Within SevenNet-0 (machine-learned potential), zinc blende MgO is found to have a formation energy of -2.63 eV/atom. When MgO (Fm-3m) is measured, the formation enthalpy is -601.5 kJ/mol, or -3.117 eV/atom (298.15 K).
CsMoAsO₆ (space group Pnma) was studied in r2SCAN meta-GGA, where its density equals 5.38 g/cm³, its energy above competing phases equals 28 meV/atom and its cohesive energy equals 4.75 eV/atom.
Within r2SCAN meta-GGA, GaAlF₆ (space group Imma) is found to have a calculated band gap of 7.47 eV.
rutile GeO2 (space group P42/mnm) (at 12 GPa) was studied in rigid-ion Morse (force field), where its volume equals 9.0 Å³/atom. Experiment gives GeO2 (P42/mnm) at ambient pressure a volume of 9.23 Å³/atom (diffraction).
zinc blende ZnS (+0.75% uniaxial strain along [111]) was studied in DFT (PBEsol) (remark: doubtful), where its uniaxial stress, positive in tension equals 0.744 GPa.
VO₂F (space group P2₁) was studied in r²SCAN+rVV10, where its formation energy equals -2.66 eV/atom.
Ba2TaSnO6 (space group P4/mmm) (+4.5% biaxial strain in the (001) plane, other dimensions held) was studied in DFT (PBEsol) (remark: doubtful), where its density of states within about 0.4 eV of the Fermi level equals 0.167 states/eV per atom and its energy relative to the unstrained cell equals 53.39 meV/atom.
Sn2OF2 (space group C2/m) was studied in the Bethe-Salpeter equation (on r²SCAN's bands), where its binding energy of the lowest singlet exciton by the Bethe-Salpeter equation equals 0.352 eV, its height of the first bright exciton above the lowest singlet equals 0.000 meV, its separation of the lowest singlet from the first that isn't dark equals 0.000 meV, its total oscillator strength of the first bright exciton equals 2.24 per nm³, its best-polarised oscillator strength of the first bright exciton equals 6.7 per nm³ and its height of the lowest singlet exciton above the lowest triplet equals 426.0 meV.
K₂ZnHgBr₆ (space group P4/mmm) (at 4.5 GPa) was studied in AM05, where its volume equals 28.5 Å³/atom.
CdSnO₂ (space group P4mm) was studied in rev-vdW-DF2 (remark: without LO-TO splitting), where its highest zone-center phonon equals 468 cm-1.
Cl_O (site 4 of 4) in MgZnW₂O₈ (space group P2) (1 in 16) was studied in DFT (PBE) (remark: doubtful), where its largest spin moment on one atom equals 0.303 μB.
SnGeSi₂O₈ (space group P1) (+1.5% uniaxial strain along [001]) was studied in DFT (PBEsol) (remark: doubtful), where its hole mass (harmonic mean over directions) equals 5.096 m_e.
Ca2NiN2 (space group I4/mmm) was studied in DFT (PBE), where its bulk modulus equals 85 GPa.
Within r2SCAN meta-GGA, Li₂CuGe (space group F4̄3m) is found to have a shear modulus of 46 GPa and a Young's modulus of 113 GPa.
Within r2SCAN meta-GGA, Hf2Pd (space group I4/mmm) (+0.5% biaxial strain in the (001) plane) is found to have a density of states within about 0.2 eV of the Fermi level of 0.577 states/eV per atom, a mean Fermi velocity of 5.021 10⁵ m/s, a Drude plasma energy (mean over directions) of 4.756 eV, a Drude plasma energy (in the basal plane) of 4.851 eV, a Drude plasma energy (along c) of 4.559 eV and a resistivity times mean free path, ρλ (mean over directions) of 12.26 10⁻¹⁶ Ω m².
Within HSE06 hybrid DFT, Ca₃SnS₄ (space group Pm3̄m) is found to have a formation energy of -1.83 eV/atom.
the ullmannite-type PdSbSe (100) surface was studied in r²SCAN+rVV10, where its work function equals 4.92 eV.
Within DFT (PBEsol), MoAl₅ (space group P6₃22) is found to have a formation energy of -0.24 eV/atom.
InS (space group R3̄m) was studied in r2SCAN meta-GGA, where its density equals 5.13 g/cm³, its energy above competing phases equals 107 meV/atom and its cohesive energy equals 3.28 eV/atom. Measurements on InS (orthorhombic, Pnnm) find a density of 5.2 g/cm³ (298 K).
Pt3Cd (space group Pm-3m) was studied in r2SCAN meta-GGA (remark: doubtful), where its mean Fermi velocity equals 4.154 10⁵ m/s.
Within EAM (force field), TiMo3 (space group P2/m) (remark: without LO-TO splitting) is found to have a highest zone-center phonon of 298 cm-1.
Within r²SCAN+rVV10, Bi₄O₅Te (space group C2/m) is found to have a density of 9.03 g/cm³, an energy above competing phases of 40 meV/atom and a cohesive energy of 3.84 eV/atom.
Within r²SCAN+rVV10, AgHgTeCl (space group P4/nmm) is found to have a magnetic moment of 0.00 μB/atom.
AlBN₂ (space group Pm) was studied in HSE06@PBE, where its calculated smallest direct gap equals 4.464 eV.